| formula | space group | case | theory | remark | result | measured |
|---|---|---|---|---|---|---|
| Ag₃Sc(AsO₄)₂ | C2/m | - | r²SCAN | - | energy separation between the two highest valence bands 0.53 eV | - |
| Sc₃Rh₂Al | P4/mmm | - | r²SCAN | - | density of states at the Fermi level 0.44 per eV per atom | - |
| stillwellite-type BaBAsO₅ | - | - | HSE06 | - | mean atomic volume 13.8 Å³/atom | BaBAsO5 (P31): volume = 13.54 Å³/atom (diffraction) |
| Mg₇Si₂B₁₀ | Pmn2₁ | - | r²SCAN | - | theoretical density 2.59 g/cm3; formation energy with respect to competing phases 69 meV per atom; cohesive energy of the solid 4.50 eV atom⁻¹; density of states at the Fermi level 0.20 per eV per atom | - |
| ScHBrI | P6₃mc | - | PET-MAD-S 1.6+D3(BJ) (machine-learned potential) | - | lowest zone-center optical phonon frequency (negative if imaginary) 21.14 1/cm | - |
| crystalline Zr₃ScC₄ on top of a-HfO₂ | - | - | r²SCAN | a learned potential made the glass; this method failed its lab check | EWF 3.402 eV | - |
| CoTiO3 | R-3 | - | r²SCANh | in its own antiferromagnetic order | magnetic moment 0.00 μB per atom | - |
| YSc₅AlN₇ | R3m | under uniaxial strain of -3% in the [11̄00] direction, other dimensions fixed | r²SCAN | - | lowest zone-center optical phonon frequency (negative if imaginary) 89.29 1/cm | - |
| orthorhombic LaRh(010)/trigonal SrZn₂As₂(101̄1) contact | - | - | r²SCAN+rVV10 with HSE06 band edges | this method failed a lab check: a barrier's change between two metals on one substrate | Schottky barrier to the conduction band 0.982 eV; Schottky barrier to the valence band 0.105 eV | - |
| Ca₂AuGa₂ | C2/m | - | r²SCAN | - | small-sphere absorption in water over the 400–700 nm range 25 μm²/μm³; small-sphere absorption in water over the 700–1350 nm range 6.7 μm²/μm³ | - |
| MnAlF5 | Immm | +2.4% biaxial strain in the (100) plane, other dimensions held | DD-r²SCANH | - | magnetic moment 0.71 μB per atom | - |
| Sr₂InTaO₆ | I4/m | Li_Sr | r²SCAN with HSE06 band edges | The perfect crystal gains by a distortion that a defect or a carrier set off in another calculation, so it is probably unstable at 0 K, and these numbers are for the undistorted form | number of unpaired electrons in the +2 charge state 1; number of unpaired electrons in the +1 charge state 0.00; number of unpaired electrons in the 0 charge state 1; number of unpaired electrons in the -1 charge state 0.00 | - |
| Ba₇Pt(BO₃)₆ | R3̄ | - | r²SCAN | - | root-mean-square displacement of Ba along one axis at 0 K 0.039 Å; root-mean-square displacement of Pt along one axis at 0 K 0.027 Å; root-mean-square displacement of B along one axis at 0 K 0.054 Å; root-mean-square displacement of O along one axis at 0 K 0.061 Å | - |
| ZrSi₆₄ | P4̄3m | - | r²SCAN | - | shear modulus G 58.6 GPa; modulus of elasticity 146 GPa; Poisson's coefficient ν 0.25; theoretical density 2.40 g/cm3; bulk modulus B 96.2 GPa; universal anisotropy 0.20 | - |
| C₁₇H₁₃ClCuN₄O₄ | P1̄ | - | r²SCAN+rVV10 | - | magnetization 0.029 T | - |
| Ga3AlAs2Sb2 | Pmm2 | - | PET-OMAD-S (machine-learned potential) | - | lowest zone-center optical phonon frequency (negative if imaginary) 52.67 1/cm | - |
| ZrIrBi | F4̄3m | - | r²SCAN + SOC | The undoped crystal's own electrons and holes change the coefficient by 10 μV/K or more up to 10¹⁸ per cm³ at 600 K and up to 10¹⁹ at 900 K, and the second set's often at heavier doping and lower temperature too. Those values, of which some even have their sign reversed, hang on the gap, and on giving electrons and holes the same relaxation time. HSE06 gives these bands a gap of 0.77 eV | ni(300 K) 1.2e+15 cm^-3; ni(600 K) 2.3e+17 cm^-3; ni(900 K) 2e+18 cm^-3 | - |
| Ba₂AgAuP₂ | P6̄m2 | (101̄1)-oriented surface, terminated by Ba over Au | r²SCAN+rVV10 | - | WF 1.94 eV | - |
| Li₂InSn | Pmmn | - | r²SCAN | - | density of states at the Fermi level with spin-orbit coupling 0.22 per eV per atom | - |
| chalcopyrite ZnSiN₂ | - | holes | r²SCAN + SOC | - | S at carrier concentration 1e+18 cm⁻³ and T = 300 K 647 μV/K; S at carrier concentration 1e+19 cm⁻³ and T = 300 K 450 μV/K; S at carrier concentration 1e+20 cm⁻³ and T = 300 K 257 μV/K; S at carrier concentration 1e+21 cm⁻³ and T = 300 K 106 μV/K | - |
| HfNiRhIn | F4̄3m | using the HfRuRhIn cell parameters | HSE06 | - | calculated Eg 0.00 eV | - |
| YIn₂ | Cmmm | - | r²SCAN | - | elastic stiffness constant C11 106 GPa; elastic stiffness constant C12 37.4 GPa; elastic stiffness constant C13 38.7 GPa; elastic stiffness constant C22 98.1 GPa; elastic stiffness constant C23 41.3 GPa; elastic stiffness constant C33 103 GPa | - |
| Ga(010)/ZrSi₂(001) (C49 structure) interface | - | - | r²SCAN+rVV10 | - | work of separation W_sep 2.01 J m-2; work of adhesion (capped at twice the metal surface energy) 2.01 J m-2; contact angle 59 degrees; interfacial spacing d 1.69 Å | - |
| wurtzite ZnSe | - | - | PET-MAD-S 1.6 (machine-learned potential) | - | total energy with respect to the NaCl-type structure -320.7 meV per atom | - |
| α-quartz SiO₂ | P3₂21 | - | r²SCAN | - | a-axis thermal pressure coefficient at 300 K 0.95 MPa/K; thermal pressure slope ∂Pth/∂T along b at 300 K 0.95 MPa/K; thermal pressure coefficient along the c axis at 300 K 0.84 MPa/K | - |
| Sc4CoPt2Zn | R-3m | - | r²SCAN | - | bulk elastic modulus 122 GPa | - |
| Nb₃V₂Te₄ | C2/m | j: 0.48, double counting: fixed, bands: pbesol, kelvin: 600 | PBEsol+DMFT at 600 K with J = 0.48 eV and a fixed double counting, paramagnetic | - | DMFT bandgap Eg in the PM phase 0.0 eV; DMFT mass enhancement 2.15; γ per formula unit (DMFT) 37.9 mJ/(mol K²); largest long-lived local moment of the paramagnet along a single axis from dynamical mean-field theory 0.88 μ_B; largest DMFT instantaneous on-site magnetic moment (z component) 1.96 μ_B | - |
| CsNa₃Pb₄Cl₁₂ | Im3̄ | - | r²SCAN+rVV10 | - | mean net atomic charge of Cs from Bader analysis 0.88 e; mean net atomic charge of Na from Bader analysis 0.90 e; mean net atomic charge of Pb from Bader analysis 1.34 e; mean net atomic charge of Cl from Bader analysis -0.74 e | - |
| Y2PtSn | P21/m | (100) surface, ending in Y over Y and PtSn | r²SCAN | - | out-of-plane displacement of outer yttrium atoms (positive away from the slab centre) -0.24 Å | - |
| ZrOsP | P-62m | neutral Os vacancy, Os-rich | r²SCAN | - | defect formation energy (no ionic relaxation) 1.07 eV; net magnetic moment change Δμ 0.0 μ_B | - |
| La₃AlCrS₇ | P2₁ | - | r²SCAN and PBEsol+U | signs depend on the cell's orientation | piezoelectric coefficient d34 3.4 pC/N; piezoelectric coefficient d36 -2.0 pC/N | - |
| Y₂CuIn | P4/mmm | - | PET-OMAD-S (machine-learned potential) | - | arithmetic mean of the Voigt and Reuss shear moduli 29.18 GPa; polycrystalline Young's modulus (Hill) 76.03 GPa; single-crystal elastic constant C11 89.18 GPa; single-crystal elastic constant C12 48.11 GPa; single-crystal elastic constant C13 53.65 GPa; single-crystal elastic constant C33 89.03 GPa | - |